Simulation summary

ZnMg2O3 (space group Fddd)
functional: r2SCAN+rVV10
magnetic moment per atom: 0.00 μB/atom

chromium antimonate (space group I4_1md)
functional: r2SCAN+U
magnetic moment per atom: 0.00 μB/atom

hexagonal Laves phase Be2Fe
functional: r2SCAN
magnetic moment per atom: 0.71 μB/atom
experiment: net moment = 0.647 μB/atom (at 5 K, by magnetisation measurements)

GaCeCsSe4 (space group P2_1/m)
functional: r2SCAN+rVV10
magnetic moment per atom: 0.00 μB/atom

CuTlCsCl4 (space group P2_1/m)
functional: r2SCAN+rVV10
magnetic moment per atom: 0.00 μB/atom

NpMnTlSe3 (space group P2_1/m)
functional: r2SCAN+rVV10
magnetic moment per atom: 0.00 μB/atom

Cu2MnB4 (space group Immm)
functional: SCAN+rVV10
magnetic moment per atom: 0.41 μB/atom

GaFeCu2 (space group P4/mmm)
functional: r2SCAN
magnetic moment per atom: 0.00 μB/atom

SbTe5 (space group P2/m)
functional: rev-vdW-DF2
magnetic moment per atom: 0.00 μB/atom

MoLaO4 (010) surface (space group C2/c), t_film = 11.4 Å
functional: PBEsol
magnetic moment per atom: 0.17 μB/atom

Hf3VS2Se6 (space group P3m1)
functional: rev-vdW-DF2
magnetic moment per atom: 0.09 μB/atom

EuK6Br8 (space group Fm-3m)
functional: r2SCAN+rVV10
magnetic moment per atom: 0.47 μB/atom

Sn2Cu5Mn (space group P4/mmm)
functional: r2SCAN
magnetic moment per atom: 0.48 μB/atom

dichromium carbide (space group Pbcn)
functional: r2SCAN
magnetic moment per atom: 0.00 μB/atom

SrVF6 (space group R-3m), +1% biaxial strain in the (11-20) plane
functional: HSE06
magnetic moment per atom: 0.12 μB/atom

Ti7Ga2O6 (space group C2/m)
functional: r2SCAN
magnetic moment per atom: 0.00 μB/atom

BiCrO4 (space group Cmmm)
functional: r2SCAN+U
magnetic moment per atom: 0.00 μB/atom

lithium vanadium pyrophosphate (space group P2_1)
functional: r2SCAN+rVV10
magnetic moment per atom: 0.18 μB/atom

La3GeP (space group Pmmn)
functional: r2SCAN+rVV10
magnetic moment per atom: 0.14 μB/atom

NiHgSe2 (space group P-3m1)
functional: r2SCAN+rVV10
magnetic moment per atom: 0.00 μB/atom

La4SrO2N3 (space group R-3m)
functional: r2SCAN+rVV10
magnetic moment per atom: 0.00 μB/atom

MgPtO3 (space group R-3)
functional: r2SCAN
magnetic moment per atom: 0.00 μB/atom

BeMgTe2 (space group Pna2_1)
functional: r2SCAN
magnetic moment per atom: 0.00 μB/atom

VCo3Al2 (space group P4/mmm)
functional: LDA (VWN)
magnetic moment per atom: 0.28 μB/atom

Y2Ni16Ga (space group R3m)
functional: r2SCAN
magnetic moment per atom: 0.34 μB/atom

NiNa2Br4 (space group Pbam)
functional: r2SCAN
magnetic moment per atom: 0.00 μB/atom

CuFeSe3 (space group R-3)
functional: r2SCAN
magnetic moment per atom: 0.00 μB/atom

CaNiAu5As3 (space group P21/c)
functional: r2SCAN
magnetic moment per atom: 0.00 μB/atom

Y5La4 (space group I4/mmm)
functional: r2SCAN
magnetic moment per atom: 0.09 μB/atom

Ca3Li2N6 (space group P6_3/mcm)
functional: r2SCAN
remark: the magnetic order is undecided
magnetic moment per atom: 0.03 μB/atom

Cr4Ta2Si5 (space group Ibam)
functional: r2SCAN
magnetic moment per atom: 0.00 μB/atom

Cr2NiIr (space group Pmm2)
functional: r2SCAN
magnetic moment per atom: 0.00 μB/atom